Benchmark for SrRu2O6 (P-31m)

### Highest zone-center phonon (calculated without LO-TO splitting)
| source | value | notes |
|---|---|---|
| GGA-PBEsol | 652.2 cm⁻¹ | calculated |
| GAM | 616.3 cm⁻¹ | calculated |
| rev-vdW-DF2 | 644.9 cm⁻¹ | calculated |
| PET-MAD-S 1.6+D3(BJ) (machine-learned potential) | 659.9 cm⁻¹ | calculated |
| PET-MAD-S 1.6 (machine-learned potential) | 648.6 cm⁻¹ | calculated |
| rVV10 | 631.1 cm⁻¹ | calculated |
| optB88-vdW | 639.4 cm⁻¹ | calculated |
| r²SCAN | 668.3 cm⁻¹ | calculated |
| DFT-LDA | 671.6 cm⁻¹ | calculated |
| PBEsol+U | 651 cm⁻¹ | calculated |
| SevenNet-l3i5 (machine-learned potential) | 579.4 cm⁻¹ | calculated |
| PET-OMAD-S (machine-learned potential) | 720.1 cm⁻¹ | calculated |
| vdW-DF3-opt2 | 647.9 cm⁻¹ | calculated |
| measured | 632.5 cm⁻¹ | layered hexagonal, Ru honeycomb, powder, 300 K, polarized Raman |

### Band gap
| source | value | notes |
|---|---|---|
| GGA-PBEsol | 0.00 eV | calculated |
| N12 | 0.00 eV | calculated |
| HSE | 2.35 eV | calculated |
| vdW-DF3-opt1 | 0.00 eV | calculated |
| DFT-LDA | 0.00 eV | calculated |
| LAK | 0.00 eV | calculated |
| r²SCAN | 1.07 eV | calculated |
| MGGAC | 0.00 eV | calculated |
| GW (G₀W₀@r²SCAN) | 1.61 eV | calculated |
| SOGGA11 | 0.00 eV | calculated |
| GGA-PBE | 0.41 eV | calculated |
| mBJ | 0.00 eV | calculated |
| HISS | 0.00 eV | calculated |
| PBEsol+DMFT | 0.00 eV | calculated |
| measured | 0.4 eV | single crystal, 10 K, Ru L3 RIXS |

### Néel temperature
| source | value | notes |
|---|---|---|
| r²SCAN linear response, Monte Carlo | 353 K | calculated |
| measured | 560 K | - |

### Lattice constant c
| source | value | notes |
|---|---|---|
| r²SCAN | 5.113 Å | calculated |
| measured | 5.234 Å | 295 K, X-ray powder diffraction |
| measured | 5.23 Å | 293 K, X-ray powder diffraction |
| measured | 5.222 Å | 7.5 K, neutron powder diffraction |
| measured | 5.235 Å | 295 K, powder diffraction |

### Lattice constant a
| source | value | notes |
|---|---|---|
| r²SCAN | 5.258 Å | calculated |
| measured | 5.201 Å | 293 K, X-ray powder diffraction |